Simulation summary

cubic Ni4CoNb [F-43m, cubic] by r2SCAN (remark: metallic, and in good metals electrons carry most of the heat) -> K/μ 1.88, longitudinal acoustic velocity 6.47 km/s, transverse speed of sound 3.61 km/s, average speed of sound 4.02 km/s, Debye temperature T_D 526 K, κ_min 1.5 W m-1 K-1
tetragonal thorium oxysulfide (ThOS) [P4/nmm, tetragonal] by r2SCAN -> K/μ 2.10, longitudinal acoustic velocity 5.20 km/s, transverse speed of sound 2.80 km/s, average speed of sound 3.13 km/s, Debye temperature T_D 357 K, κ_min 0.88 W m-1 K-1
hexagonal PtIrMg4Ge2 [P-6m2, hexagonal] by r2SCAN (remark: metallic, and in good metals electrons carry most of the heat) -> K/μ 1.67, longitudinal acoustic velocity 5.05 km/s, transverse speed of sound 2.92 km/s, average speed of sound 3.24 km/s, Debye temperature T_D 372 K, κ_min 0.90 W m-1 K-1
monoclinic Zr3O3N2 [Cm, monoclinic] by r2SCAN -> K/μ 2.53, longitudinal acoustic velocity 7.45 km/s, transverse speed of sound 3.79 km/s, average speed of sound 4.25 km/s, Debye temperature T_D 520 K, κ_min 1.4 W m-1 K-1
rhombohedral Cu2LaCa2Ge2 [R-3m, rhombohedral] by r²SCAN+rVV10 (remark: metallic, and in good metals electrons carry most of the heat) -> K/μ 1.78, longitudinal acoustic velocity 3.85 km/s, transverse speed of sound 2.18 km/s, average speed of sound 2.43 km/s, Debye temperature T_D 246 K, κ_min 0.53 W m-1 K-1
triclinic magnesium titanate (MgTiO3) [P-1, triclinic] by r2SCAN -> K/μ 2.24, longitudinal acoustic velocity 6.52 km/s, transverse speed of sound 3.45 km/s, average speed of sound 3.86 km/s, Debye temperature T_D 474 K, κ_min 1.3 W m-1 K-1 [experimental value: MgTiO3 (R-3): Debye temperature = 687 K (from elastic constants, from the density and sound velocities measured by Liebermann); MgTiO3 (ilmenite structure, R-3): longitudinal speed of sound = 8.38 km/s (polycrystal), transverse speed of sound = 4.49 km/s (polycrystal)]
cubic Tl3Ho [Pm-3m, cubic] by r2SCAN (remark: metallic, and in good metals electrons carry most of the heat) -> K/μ 3.24, longitudinal acoustic velocity 2.52 km/s, transverse speed of sound 1.18 km/s, average speed of sound 1.33 km/s, Debye temperature T_D 133 K, κ_min 0.31 W m-1 K-1
orthorhombic HfY2S5 [Pnma, orthorhombic] by r2SCAN -> K/μ 1.85, longitudinal acoustic velocity 5.47 km/s, transverse speed of sound 3.07 km/s, average speed of sound 3.41 km/s, Debye temperature T_D 373 K, κ_min 0.87 W m-1 K-1
triclinic MoO5S [P-1, triclinic] by r²SCAN+U -> K/μ 1.37, longitudinal acoustic velocity 5.76 km/s, transverse speed of sound 3.50 km/s, average speed of sound 3.87 km/s, Debye temperature T_D 496 K, κ_min 1.3 W m-1 K-1
CrSi2 [I4/mmm] by r2SCAN (remark: metallic, and in good metals electrons carry most of the heat) -> K/μ 1.12, longitudinal acoustic velocity 9.54 km/s, transverse speed of sound 6.09 km/s, average speed of sound 6.69 km/s, Debye temperature T_D 880 K, κ_min 2.4 W m-1 K-1 [experimental value: CrSi2 (P6222): Debye temperature = 793 K (single crystal, from elastic constants, from the single-crystal elastic constants of Nakamura)]
orthorhombic IrNi5 [Amm2, orthorhombic] by r2SCAN (remark: metallic, and in good metals electrons carry most of the heat) -> K/μ 2.58, longitudinal acoustic velocity 5.44 km/s, transverse speed of sound 2.75 km/s, average speed of sound 3.08 km/s, Debye temperature T_D 408 K, κ_min 1.2 W m-1 K-1
La2RhCuGe4 [Amm2] by r2SCAN (remark: metallic, and in good metals electrons carry most of the heat) -> K/μ 2.14, longitudinal acoustic velocity 4.58 km/s, transverse speed of sound 2.46 km/s, average speed of sound 2.74 km/s, Debye temperature T_D 299 K, κ_min 0.71 W m-1 K-1
triclinic C11H14Ag2I3NS2 [P-1, triclinic] by r²SCAN+rVV10 -> K/μ 2.45, longitudinal acoustic velocity 2.57 km/s, transverse speed of sound 1.32 km/s, average speed of sound 1.48 km/s, Debye temperature T_D 185 K, κ_min 0.51 W m-1 K-1
cubic CdPdGd4 [F-43m, cubic] by r2SCAN (remark: metallic, and in good metals electrons carry most of the heat) -> K/μ 2.27, longitudinal acoustic velocity 3.19 km/s, transverse speed of sound 1.68 km/s, average speed of sound 1.88 km/s, Debye temperature T_D 185 K, κ_min 0.40 W m-1 K-1
monoclinic Zn2Mg2Y3 [C2/m, monoclinic] by r2SCAN (remark: metallic, and in good metals electrons carry most of the heat) -> K/μ 1.94, longitudinal acoustic velocity 4.44 km/s, transverse speed of sound 2.45 km/s, average speed of sound 2.73 km/s, Debye temperature T_D 282 K, κ_min 0.62 W m-1 K-1
Hf2ZrInB [P4/mmm] by r2SCAN (remark: metallic, and in good metals electrons carry most of the heat) -> K/μ 1.39, longitudinal acoustic velocity 5.07 km/s, transverse speed of sound 3.07 km/s, average speed of sound 3.39 km/s, Debye temperature T_D 375 K, κ_min 0.86 W m-1 K-1